Simulation summary

compound	symmetry	case	experiment	functional	remark	result
scandium boride Sc2B	P-3m1	cell parameters taken from Sc2C	-	rVV10	-	density of electronic states g(E) within roughly 0.2 eV on either side of the Fermi level 1.490 states/eV per atom; mean carrier speed at the Fermi energy 2.093 10⁵ m/s
Y2Cu2GeSn	P-6m2	-	-	DFT-PBEsol	-	density of electronic states g(E) within roughly 0.2 eV on either side of the Fermi level 0.355 states/eV per atom; Hill-averaged shear modulus GH 55.67 GPa; Young's modulus (Voigt–Reuss–Hill average) 138.4 GPa; elastic stiffness c11 193.8 GPa; elastic stiffness c12 68.39 GPa; elastic stiffness c13 57.29 GPa
zirconium molybdenum silicide ZrMoSi2	P2_1/m	-	-	DFT-PBEsol	-	density of electronic states g(E) within roughly 0.2 eV on either side of the Fermi level 0.462 states/eV per atom; Hill-averaged shear modulus GH 96.32 GPa; Young's modulus (Voigt–Reuss–Hill average) 245.2 GPa; νH 0.273; polycrystalline longitudinal sound velocity 6.892 km/s; isotropic aggregate VS 3.853 km/s
intermetallic RuSn2	Fm-3m	-	-	rSCAN	-	density of electronic states g(E) within roughly 0.2 eV on either side of the Fermi level 0.811 states/eV per atom; mean carrier speed at the Fermi energy 5.418 10⁵ m/s
intermetallic Ru4Rh3Co	Pm	+1.6% biaxial strain parallel to (001)	-	BEEF-vdW	-	density of electronic states g(E) within roughly 0.2 eV on either side of the Fermi level 1.146 states/eV per atom; electron spin polarization in an energy window around EF 5.75 %; largest single-site spin moment (m_max) 1.559 Bohr magnetons
aluminum silicide Al5Si	P-62m	(10-10) face, 12.7 Å thick film	-	DFT (LDA)	doubtful	density of electronic states g(E) within roughly 0.2 eV on either side of the Fermi level 0.421 states/eV per atom
platinum gallium germanide PtGaGe	F-43m	(110) face, 10.5 Å thick film	-	optB86b-vdW	doubtful	density of electronic states g(E) within roughly 0.2 eV on either side of the Fermi level 0.405 states/eV per atom
intermetallic Fe2Ni	Immm	-1% biaxial strain parallel to (010)	-	BEEF-vdW	-	density of electronic states g(E) within roughly 0.2 eV on either side of the Fermi level 0.774 states/eV per atom; mean carrier speed at the Fermi energy 3.288 10⁵ m/s; electron spin polarization in an energy window around EF -60.03 %; largest single-site spin moment (m_max) 2.544 Bohr magnetons
intermetallic W2Mo3	C2/m	cell parameters taken from Nb2Mo3	-	rev-vdW-DF2	-	density of electronic states g(E) within roughly 0.2 eV on either side of the Fermi level 0.561 states/eV per atom
TaW2Al6	C222	-	-	DFT-HSE06	-	density of electronic states g(E) within roughly 0.2 eV on either side of the Fermi level 0.459 states/eV per atom
intermetallic ZrTaNb6	Amm2	strained +1.2% in shear between [001] and [010]	-	DFT-PBEsol	-	density of electronic states g(E) within roughly 0.2 eV on either side of the Fermi level 1.561 states/eV per atom; strain-induced change in total energy 0.080 meV atom⁻¹; tangential stress 0.154 GPa
fcc silver	-	+1.5% biaxial strain parallel to (110)	unstrained Ag (Fm-3m): plasma energy 8.9 eV (Drude fit to optical data)	DFT-PBEsol	-	density of electronic states g(E) within roughly 0.2 eV on either side of the Fermi level 0.266 states/eV per atom; mean carrier speed at the Fermi energy 14.10 10⁵ m/s; Drude ħω_p (rms average over x, y and z) 9.147 eV; bulk resistivity × MFP, directional mean 8.426 10⁻¹⁶ Ω m²; strain-induced change in total energy 3.923 meV atom⁻¹; average of the two in-plane principal stresses (tension taken as positive) 2.633 GPa
L12 NbRh3	-	(111) face, 8.9 Å thick film	-	DFT-PBEsol	-	density of electronic states g(E) within roughly 0.2 eV on either side of the Fermi level 1.035 states/eV per atom
intermetallic CaMgSn2Al	I-4m2	-	-	DFT-r2SCAN	-	density of electronic states g(E) within roughly 0.2 eV on either side of the Fermi level 0.296 states/eV per atom
Pb2Ge3C	Imm2	-	-	DFT (LDA)	-	density of electronic states g(E) within roughly 0.2 eV on either side of the Fermi level 0.352 states/eV per atom
ZrTiTe4	P2/m	+2.4% biaxial strain in the (100) plane	-	r²SCAN+rVV10	-	density of electronic states g(E) within roughly 0.2 eV on either side of the Fermi level 0.320 states/eV per atom
intermetallic TiTaCo3Ir	R3m	-	-	mBEEF	-	density of electronic states g(E) within roughly 0.2 eV on either side of the Fermi level 0.858 states/eV per atom; electron spin polarization in an energy window around EF -23.38 %; largest single-site spin moment (m_max) 1.340 Bohr magnetons
W4Pd	Fmmm	-	-	DFT-r2SCAN	-	density of electronic states g(E) within roughly 0.2 eV on either side of the Fermi level 0.539 states/eV per atom
hafnium niobium nitride HfNb2N	P4/nmm	+1% biaxial strain parallel to (001)	-	DFT-PBEsol	doubtful: the average over energy may be far from the value at the Fermi level itself, and can even change the other way	density of electronic states g(E) within roughly 0.2 eV on either side of the Fermi level 0.738 states/eV per atom
gamma-TiCu	P4/nmm	+2.25% shear strain between [001] and [100]	-	DFT-PBEsol	-	density of electronic states g(E) within roughly 0.2 eV on either side of the Fermi level 0.602 states/eV per atom; mean carrier speed at the Fermi energy 3.886 10⁵ m/s; strain-induced change in total energy 2.126 meV atom⁻¹; tangential stress 2.168 GPa
intermetallic MnCo2Pb	Fm-3m	uniaxial strain ∥ [001]: +0.75%	-	MS-B86bl	-	density of electronic states g(E) within roughly 0.2 eV on either side of the Fermi level 0.571 states/eV per atom; mean carrier speed at the Fermi energy 4.163 10⁵ m/s; electron spin polarization in an energy window around EF 3.59 %; largest single-site spin moment (m_max) 3.502 Bohr magnetons; strain-induced change in total energy 0.238 meV atom⁻¹; uniaxial tensile stress (negative in compression) 0.850 GPa
IrPdSi	P4/nmm	on the lattice of IrNiSi	-	TPSS	-	density of electronic states g(E) within roughly 0.2 eV on either side of the Fermi level 0.569 states/eV per atom
AgPAsN	I212121	-	-	DFT-HSE06	-	density of electronic states g(E) within roughly 0.2 eV on either side of the Fermi level 0.022 states/eV per atom
RuRh4Al5	P4/m	-	-	WC	-	density of electronic states g(E) within roughly 0.2 eV on either side of the Fermi level 0.160 states/eV per atom